First-principles data

Task: estimate the r2SCAN+rVV10 with HSE06 band edges result for a film of monoclinic YTaO4(11-1) on cubic CaO(100).
Answer: valence offset (film less substrate) -0.738 eV and conduction offset (film less substrate) -0.417 eV

Q: What does HSE06 with spin–orbit coupling give for CuPt-ordered In2AsP (space group R3m)?
A: The undoped conductivity over relaxation time (a, 600 K) is 0.0020 ×10¹⁸ per Ω m s, the undoped conductivity over relaxation time (a, 900 K) is 0.043 ×10¹⁸ per Ω m s, the undoped conductivity over relaxation time (c, 600 K) is 0.0018 ×10¹⁸ per Ω m s and the undoped conductivity over relaxation time (c, 900 K) is 0.038 ×10¹⁸ per Ω m s.

Q: What does DD-r2SCANH with spin-orbit coupling give for yttrium pyrogermanate (space group #96)?
A: The excess of the least direct gap over the band gap by DD-r2SCANH is 0.00 eV.

Q: What does r2SCAN+D3(BJ) give for C14H14B2N2O12Pt (space group P-1) (at 4.5 GPa)?
A: The lowest optical phonon at the zone centre (negative if imaginary) is 44.72 cm⁻¹.

Task: estimate the r²SCAN result for Ca2Co3Zn (space group #166) (lattice fixed to that of Ca2Rh3Zn).
Answer: net moment 0.6 μB per atom

Q: What does r2SCAN+U give for BaBe2MnCl8 (space group #148)?
A: The electron density of states mass is 7.1 m_e, the effective density of conduction states at 300 K is 4.7e+20 per cm³, the distance to the next conduction band of its spin is 0.00 eV, the distance to the conduction bottom of the other spin is 0.40 eV, the hole mass is 3.8 m_e and the hole density of states mass is 5.0 m_e.

Q: What does GGA-PBEsol give for indium(III) antimonide (space group #63)?
A: The volume is 27 Å³ per atom.
When InSb (F-43m) is measured, the volume is 33.98 Å³/atom (diffraction).

Q: What does r²SCAN give for the 237Np Mössbauer spectrum of Na2MnNp2S6 (space group C2/m)?
A: The isomer shift against NpAl2 (Np) is -4 mm/s.

Q: What does HSE give for Zn5S2Se2Te (space group R3m) (+1.5% biaxial strain in the (10-10) plane)?
A: The theoretical smallest direct gap is 1.024 eV, the energy relative to the unstrained cell is 3.678 meV/atom and the mean in-plane stress, positive in tension is 1.688 GPa.

Task: estimate the r2SCAN+rVV10 result for CsLiNpTe3 (space group #63).
Answer: mean electron mass 5.20 electron masses

Q: What does r²SCAN give for LaTiAsO2 (space group #63)?
A: The mean phonon frequency is 255 cm-1, the Debye temperature of the mean phonon frequency is 490 K, the widest phonon gap is 17 cm-1, the zero point energy is 47.5 meV/atom and the isochoric specific heat at 298 K is 0.367 J/(g K).

Task: estimate the r2SCAN+U result for CrPoO2 (space group #166) (remark: One compound that might be among its lowest competing phases, CrPo5O8 (structure by analogy, space group P2_1/c, with 112 atoms in its primitive cell), went uncalculated, so the energy above the hull may be too low).
Answer: energy above hull 330 meV/atom

Task: estimate the r²SCAN result for Ni3MnS4 (space group #215).
Answer: density 4.41 g/cm³

Task: estimate the SevenNet-0 (machine-learned potential) result for TaRuCoGa (space group F-43m).
Answer: longitudinal speed of sound in a polycrystal 4.609 km/s, transverse speed of sound in a polycrystal 1.606 km/s and elastic Debye temperature 224.4 K

Task: estimate the r²SCAN result for La2CuAu2 (space group #12).
Answer: absorption of a small sphere in water (400 to 700 nm) 28 μm²/μm³ and absorption of a small sphere in water (700 to 1350 nm) 4.8 μm²/μm³

Task: estimate the HSE result for InSiS3 (space group P-31m).
Answer: theoretical band gap 2.1 eV

Q: What does r2SCAN with spin–orbit coupling give for CoCrO3 (space group #148)?
A: The orbital moments (spins along c, Cr) is -0.018 μB and the orbital moments (spins along a, Cr) is -0.020 μB.

Q: What does DSH give for CaSb2O4 (space group #139)?
A: The theoretical band gap is 2.6 eV.

Task: estimate the r²SCAN result for BaCu2P2 (space group #139) (biaxial ε∥ = +1.2%, (100) plane).
Answer: lattice constant c 12.17 Å, density 5.537 g/cm³, mean distance to the nearest neighbour 2.546 Å, shortest distance from Ba to its first shell of neighbours 3.370 Å, longest distance from Ba to its first shell of neighbours 3.664 Å and strain normal to the (100) plane -0.632 %

Q: What does HSE give for SrPdCu4 (space group P-6m2)?
A: The lowest optical phonon at the zone centre (negative if imaginary) is 73.68 cm⁻¹.

Q: What does mBEEF give for a sulfur-on-nitrogen substitution (site 2 of 2) in Ta2WCN2 (space group #1) (1-in-12 replacement)?
A: The density of states within about 0.4 eV of the Fermi level is 0.203 states/eV per atom.

Task: estimate the r²SCAN result for Zr2Pd4GaAl (space group #164).
Answer: interband ε2 (3 eV) 14 and interband ε2 (5 eV) 8.3

Task: estimate the r²SCAN result for Pd4AuBi (space group #12).
Answer: resistivity times mean free path along worst axis 18.6 ×10⁻¹⁶ Ω m²

Q: What does r²SCAN give for a NiW2S4F2(0001) slab (space group #164)?
A: The surface energy is 0.0 J/m².

Q: What does HSE give for a tin–oxygen defect pair (Sn_{Si}–O_{i}) in silicon-I?
A: The binding energy (positive if they attract) (Sn_Si(0) + O_i(0) → Sn_Si–O_i(0)) is -0.13 eV.

Q: What does r²SCAN give for ScPdAg (space group Cmcm)?
A: The wavelength (dip in reflectance) is 400 nm and the reflectance (dip in reflectance) is 36 %.

Q: What does r2SCAN+U, scaled to measurement give for ordered Mg0.2Cd0.8S (space group #82) (ion: Mn2+, site: Cd)?
A: The energy of Mn²⁺'s emission from r2SCAN+U is 2.287 eV.

Q: What does r²SCAN give for MnTiVS4 (space group #8)?
A: The energy of formation is -1.3 eV per atom.

Q: What does PBEsol+DMFT give for Ni2S (space group #63) (lattice fixed to that of Ni2Se)?
A: The theoretical band gap is 0.0 eV.

Q: What does r2SCAN shifted to the HSE06 gap give for Pa3PuN7 (space group #63)?
A: The refractive index at long wavelengths is 3.15, the electronic permittivity is 9.90, the refractive index at 589 nm is 3.76, the birefringence at long wavelengths is 0.091, the birefringence at 589 nm is 0.390 and the onset of direct absorption at 1 per μm is 2.05 eV.

Task: estimate the r²SCAN result for Eu2(CO3)3 (space group #5).
Answer: theoretical least direct gap 0.32 eV

Q: What does r2SCAN+rVV10 give for Pmmn Ag3Sn(001) on Immm Nb3B4(001)?
A: The work of separation is 3.05 J/m², the shortest distance across is 2.80 Å and the contact potential is 0.32 eV.